{"compound": "CaSnTeO6", "space_group": "P312", "method": "r2SCAN shifted to the HSE06 gap", "threshold energy for direct absorption of 1 per micrometer [eV]": 4.96, "computed absorption threshold measured from the band-gap energy [eV]": 0.37, "threshold energy for direct absorption of 10 per micrometer [eV]": 5.69, "direct absorption coefficient at 589 nm [per μm]": 0.00, "ideal solar cell efficiency for a 0.5 μm thick absorber with direct absorption only [%]": 0.0}
{"compound": "Ba2Sr6IrPt", "space_group": "Fm-3m", "method": "r2SCAN", "R(450 nm) [%]": 44, "R(550 nm) [%]": 51, "R(633 nm) [%]": 45, "R(650 nm) [%]": 45}
{"compound": "ordered ferroelectric HfZrO4", "system": "fluorine hopping between interstitial positions, singly negative", "method": "HSE06", "[0 0 1] migration barrier [eV]": 0.83}
{"compound": "triclinic GdPSe3S", "space_group": "P-1, No. 2", "method": "r2SCAN+rVV10 shifted to the HSE06 gap", "refractive index extrapolated to infinite wavelength": 2.51, "high-frequency dielectric constant ε∞": 6.30, "n at 589 nm": 2.70, "double refraction at long wavelengths": 0.183, "optical birefringence at 589 nm": 0.214, "threshold energy for direct absorption of 1 per micrometer [eV]": 2.74}
{"compound": "CuAl2-type Zr2Ni", "method": "LDA", "isotropic modulus of rigidity [GPa]": 26.3, "tensile modulus (isotropic) [GPa]": 74.3, "polycrystalline Poisson's ratio ν": 0.411, "elastic stiffness coefficient c11 [GPa]": 190, "elastic stiffness coefficient c12 [GPa]": 140, "elastic stiffness coefficient c13 [GPa]": 103, "observed": "C11 154.77 GPa (single crystal, 293 K), C12 128.2 GPa (single crystal, 293 K), C13 85 GPa (CuAl2 (C16) type); Zr2Ni (I4/mcm): Young's modulus 76.82 GPa (polycrystal, film, nanoindentation)"}
{"compound": "trigonal BaMnPoO6", "space_group": "P312, No. 149", "method": "r2SCAN shifted to the HSE06 gap", "threshold energy for direct absorption of 1 per micrometer [eV]": 3.17, "computed absorption threshold measured from the band-gap energy [eV]": 0.13, "threshold energy for direct absorption of 10 per micrometer [eV]": 3.69, "direct absorption coefficient at 589 nm [per μm]": 0.00, "ideal solar cell efficiency for a 0.5 μm thick absorber with direct absorption only [%]": 2.9}
{"compound": "rhombohedral Ti2Ge5C7", "space_group": "R3m, No. 160", "system": "biaxial ε∥ = +1.2%, (0001) plane", "method": "PBEsol", "lowest optical phonon frequency at Γ (imaginary shown as negative) [1/cm]": 55.10, "mean electronic dielectric constant ε∞": 11.12, "direction-averaged n(0)": 3.335}
{"compound": "orthorhombic Dy2Co3Ga9", "space_group": "Cmcm, No. 63", "method": "r2SCAN", "average volume per atom [Å3/atom]": 15.3}